Simulation summary

formula & space group & system & functional & remark & result & measured \\
\hline
Ag$_{3}$Au$_{2}$Zn$_{9}$ & C2/m, monoclinic & - & r2SCAN meta-GGA & - & 400–700 nm absorption cross section per volume of a sphere in water in the small-particle limit 12 μm²/μm³; 700–1350 nm absorption cross section per volume of a sphere in water in the small-particle limit 2.6 μm²/μm³ & - \\
La$_{5}$O$_{12}$Y$_{3}$ & I2$_{1}$2$_{1}$2$_{1}$, orthorhombic & evaluated at temperature T = 600 K & r2SCAN meta-GGA & - & phononic part of the thermal conductivity 3.0 W/mK; monoisotopic lattice thermal conductivity 3.0 W/mK; lattice thermal conductivity of a polycrystal with 100 nm grains 2.2 W/mK; lattice thermal diffusivity 1.3 mm²/s; heat capacity at constant volume (C$_{v}$) 2.32 MJ/(m³ K); specific-heat-weighted anharmonic phonon linewidth in percent of frequency 4.8 & - \\
CuGaSSe & I2$_{1}$2$_{1}$2$_{1}$, orthorhombic & evaluated at temperature T = 600 K & r2SCAN meta-GGA & - & phononic part of the thermal conductivity 3.1 W/mK; monoisotopic lattice thermal conductivity 3.1 W/mK; lattice thermal conductivity of a polycrystal with 100 nm grains 1.8 W/mK; lattice thermal diffusivity 1.5 mm²/s; heat capacity at constant volume (C$_{v}$) 2.02 MJ/(m³ K); specific-heat-weighted anharmonic phonon linewidth in percent of frequency 5.7 & - \\
RuTi$_{2}$V$_{3}$ & R$\bar{3}$m, rhombohedral & - & r2SCAN meta-GGA & - & magnitude of the V quadrupole coupling constant 0.817 MHz; highest V NQR frequency 0.169 MHz; principal EFG component V$_{zz}$ at the Ru site 8.90 ×10²¹ V/m²; η of the EFG at Ru 0.00; magnitude of the Ru quadrupole coupling constant 99.0 MHz; highest Ru NQR frequency 29.7 MHz & - \\
ordered Ta$_{0.25}$Nb$_{0.75}$Mo & Pmmm, orthorhombic & - & r2SCAN meta-GGA & - & imaginary dielectric function ε$_{2}$ (interband only) at 3 eV 21; imaginary dielectric function ε$_{2}$ (interband only) at 5 eV 20 & - \\
CrMo$_{3}$Nb$_{4}$ & P4/mmm, tetragonal & - & r2SCAN meta-GGA & - & Nb 4d partial density of states at the Fermi level per eV per Nb atom 0.47; Mo 4d partial density of states at the Fermi level per eV per Mo atom 0.60; Cr 3d partial density of states at the Fermi level per eV per Cr atom 1.09 & - \\
CuIn$_{2}$PS$_{2}$ & I$\bar{4}$m2, tetragonal & F dopant on a S site, growth conditions giving the lowest defect formation energy & r2SCAN with HSE06 band edges & further charges may be stable & formation energy (charge +1, Fermi level at VBM) 0.33 eV; formation energy (charge -1, Fermi level at VBM) 2.68 eV & - \\
MgPdPt$_{3}$ & P2$_{1}$/m, monoclinic & - & r2SCAN meta-GGA & - & imaginary dielectric function ε$_{2}$ (interband only) at 3 eV 14; imaginary dielectric function ε$_{2}$ (interband only) at 5 eV 5.2 & - \\
KBrO3 & R3m & - & r2SCAN meta-GGA & - & Fröhlich coupling constant α for electrons 3.95; electron-polaron binding energy E$_{b}$ 132 meV; conduction-band polaron mass 2.0 m_e; hole Fröhlich coupling constant 5.64; effective LO phonon energy ħω_LO 32 meV & - \\
Ag2CuBrCl2 & Cmc21 & - & r2SCAN+rVV10 & - & mean Bader atomic volume of silver 20.4 Å3; mean Bader atomic volume of copper 13.2 Å3; mean Bader atomic volume of bromine 29.0 Å3; mean Bader atomic volume of chlorine 26.3 Å3 & - \\
AuLa$_{2}$OP$_{2}$ & C2/m, monoclinic & neutral vacant Au site, Au-rich & r2SCAN meta-GGA & - & E$_{f}$ 0.79 eV & - \\
AgCuHfIn & F$\bar{4}$3m, cubic & - & r2SCAN+SOC & doubtful: it includes the strain energy of another functional's geometry & E$_{form}$ -0.09 eV atom⁻¹ & - \\
In4As3Sb & P3m1 & - & r2SCAN meta-GGA & metallic, and in good metals electrons carry most of the heat; the lattice part leaves out scattering by electrons, so may be too high & softest optical mode frequency at q = 0 (negative if unstable) 31.04 cm^-1; average κ$_{L}$ at 300 K 12.76 W/mK; basal-plane (⊥ c) lattice thermal conductivity at T = 300 K 13.36 W/mK; average lattice thermal conductivity of the isotopically pure crystal at 300 K 12.79 W/mK & - \\
AgSb$_{2}$Y & P4/nmm, tetragonal & - & PBEsol + spin-orbit coupling & - & a-axis resistivity at 300 K 18 μΩ·cm; c-axis resistivity at 300 K 62 μΩ·cm & - \\
tellurite (tellurium dioxide) & - & (021) facet, outermost layer O, subsurface Te & r2SCAN+rVV10 & - & displacement of surface oxygen atoms away from the middle of the slab 0.04 angstrom & - \\
barium zincate & P3$_{1}$21, trigonal & - & r2SCAN meta-GGA & - & average volume per atom 16.8 Å^3/atom & volume 17.00 Å³/atom (diffraction) \\
O$_{19}$Rb$_{2}$Si$_{8}$Zn$_{2}$ & C2, monoclinic & - & r2SCAN meta-GGA & - & number of 2p electrons per oxygen atom in filled states 5.2; occupied O 2p band centre relative to the VBM -3.04 eV & - \\
bromine pentafluoride & P2$_{1}$/c, monoclinic & - & r2SCAN+rVV10 & - & calculated density 3.50 g/cc; decomposition energy (negative if stable) -114 meV per atom; energy of cohesion 2.02 eV atom⁻¹ & BrF5 (solid): density 3.09 g/cm³ (212 K, solid at melting point) \\
CaCo$_{4}$Cu$_{3}$O$_{12}$ & Im$\bar{3}$, cubic & - & r2SCAN+U & - & vibrational free energy at 50 K 76 meV per atom; vibrational free energy at 100 K 75 meV per atom; vibrational free energy at 200 K 69 meV per atom; vibrational free energy at 298 K 57 meV per atom; vibrational free energy at 600 K -15 meV per atom; vibrational free energy at 1000 K -165 meV per atom & - \\
B2NP & P-4m2 & - & r2SCAN-L & - & hole effective mass m$_{h}$* harmonically averaged over directions 0.332 m_e & - \\
Cs$_{2}$Gd$_{6}$N$_{2}$Te$_{7}$ & C2/m, monoclinic & - & HSE06 hybrid DFT & - & electronic dielectric constant 6.21; real part of the refractive index 2.49; birefringence δ 0.247; R (below E$_{g}$) 0.183; optical polarizability 85.6 Å³ per formula unit & - \\
rubidium cobalt trichloride & P6$_{3}$/mmc, hexagonal & - & r2SCAN+U+rVV10 and HSE06 & - & frequency of the strongest IR mode 162 cm^-1; intensity of the strongest infrared line 246 km/mol; total intensity of the IR-active modes 578 km/mol; highest LO frequency of the IR-active modes 286 cm^-1 & - \\
InLuZr$_{4}$ & Cmmm, orthorhombic & - & HSE06 hybrid DFT & - & average volume per atom 24.2 Å^3/atom & - \\
zinc sulfide & P3m1, trigonal & - & r2SCAN meta-GGA & - & pressure coefficient of the band gap dE_g/dP 58.8 meV/GPa; calculated V(dE_g/dV) -4.61 eV; calculated dE_g^dir/d ln V -4.61 eV; bulk modulus 78.5 GPa & ZnS (4-coordinated): bulk modulus 75 GPa; ZnS (phase not stated): pressure slope of the gap 63.5 meV/GPa (linear coefficient) \\